Simulation summary

TaRhAl (Pnma); r2SCAN; mass per unit volume: 11.10 g/cc; decomposition energy (negative if stable): 248 meV atom⁻¹; crystal binding energy relative to isolated atoms: 6.20 eV atom⁻¹; DOS at the Fermi level: 0.61 per eV per atom
TaCo4B2 (Cmmm); r2SCAN; width of the hyperbolic region: 0.00 eV; ⟨ε2^inter⟩ (800–2500 nm): 58
AlIn15O24 (Aea2, No. 41); r2SCAN; mean atomic volume: 13.0 A^3/atom
S2V (R-3m, No. 166), +1.6% (0001) biaxial strain, out-of-plane dimension fixed; rVV10; net magnetic moment μ: 0.21 μ_B/atom
F6FeTi (P-1, No. 2), 300 K; r2SCAN+U; frequency below which phonons contribute 50% of κL in 100 nm grains: 71 1/cm; frequency below which phonons contribute 90% of κL in 100 nm grains: 482 1/cm
La4OPb2 (I4/mmm, No. 139); PBEsol; formation energy from the elements: -1.25 eV atom⁻¹
AlCdSSb (R3m, No. 160); HSE06; net magnetic moment μ: 0.00 μ_B/atom
Au2SbTe2 (P-3m1); r2SCAN+rVV10; bare intraband plasma frequency ħω_p: 5.35 eV; lowest-energy plasmon: 15.66 eV; plasmonic quality factor −ε1/ε2 at 633 nm: 0.59; solar absorptance of an opaque sample: 29 %; luminous transmittance of a 10 nm thick film: 20 %; width of the hyperbolic region: 0.00 eV
P42/ncm AuBr(001) on F-43m GaSb(110); r2SCAN+rVV10; interfacial work of separation: 0.206 J m-2; shortest interfacial contact distance: 3.65 Å; interfacial dipole: -0.149 eV
AtB12H12Rb3 (R-3m, No. 166); r2SCAN shifted to the HSE06 gap; energy at which direct absorption first reaches 1 per micrometre: 5.37 eV; calculated E_onset − Eg: 0.12 eV; energy at which direct absorption first reaches 10 per micrometre: 6.26 eV; direct optical absorption coefficient α at λ = 589 nm: 0.00 per μm; ideal solar cell efficiency for a 0.5 μm thick absorber with direct absorption only: 0.0 %
Ag2BaGeSe4 (I222, No. 23); r2SCAN+rVV10; dE_g/dP: -61.4 meV/GPa; calculated volumetric deformation potential of the energy gap: 2.29 eV; calculated slope of the minimum direct gap vs. ln(V/V0): 2.29 eV; incompressibility K: 37.4 GPa
GaIS (Pca2_1, No. 29); r2SCAN+rVV10; average net Bader charge per Ga atom: 1.23 e; average net Bader charge per S atom: -0.89 e; average net Bader charge per I atom: -0.34 e
C11H15CrN2O10 (C2/c, No. 15); r2SCAN+rVV10; net magnetic moment μ: 0.00 μ_B/atom
CdSe8Zn7 (F-43m, No. 216), Se_i, under the most favorable growth conditions for the defect; r2SCAN with HSE06 band edges; energy of formation for net charge +2 with the electron chemical potential at the VBM: 1.87 eV; energy of formation for net charge +1 with the electron chemical potential at the VBM: 1.72 eV; energy of formation for net charge 0 with the electron chemical potential at the VBM: 2.12 eV; energy of formation for net charge -2 with the electron chemical potential at the VBM: 7.49 eV
K2Mo2NiO8 (Cmce, No. 64); r2SCAN+U; mean atomic volume: 16.9 A^3/atom; vs experiment: volume 16.80 Å³/atom (diffraction)
(103) Bi2Ga2Sn surface (I4/mmm, No. 139); RPBE (remark: perhaps lowered by a distortion); specific surface energy: 0.15 J m-2
La3CoWO6S3 (P63/m); HSE06; calculated minimum direct band gap: 2.03 eV; calculated SOC-corrected band gap: 1.97 eV; calculated spin-orbit-corrected direct band-gap energy: 1.99 eV
Y2RuPdAl4 (Amm2); r2SCAN; reflectivity (450 nm): 47 %; reflectivity (550 nm): 52 %; reflectivity (633 nm): 56 %; reflectivity (650 nm): 57 %
Sr3CaMn2FeO10 (I4mm); r2SCAN+U; formation energy from the elements: -2.51 eV atom⁻¹
Li2CdSiTe4 (I-42m); rMS-RPBEl; mean atomic volume: 31.7 A^3/atom
GaK2LuO4 (P2/m, No. 10); MACE-MPA-0+D3(BJ) (machine-learned potential); isotropic shear modulus μ (Hill approximation): 52.72 GPa; polycrystalline Young's modulus (Hill): 134.0 GPa; νH: 0.271; polycrystalline longitudinal elastic wave velocity vl: 5.357 km s⁻¹; vt (polycrystal): 3.004 km s⁻¹; elastic Debye temperature θD: 415.5 K
AgNi2O4 (R-3m); HSE06; calculated Eg (one spin channel): 2.24 eV
(100) Ba4HfO10Pu2 surface (P2_1/c, No. 14), slab: large; the study of adsorption in HSE06+D4 (starting from r2SCAN+rVV10's structures); E_ads of CO (HSE06+D4): -0.92 eV
N3TaZn2 (Cmc2_1, No. 36), holes; HSE06 + spin-orbit coupling; maximum PF/τ at 300 K: 10 ×10¹⁰ W/(m K² s); maximum PF/τ at 600 K: 22 ×10¹⁰ W/(m K² s); maximum PF/τ at 900 K: 33 ×10¹⁰ W/(m K² s)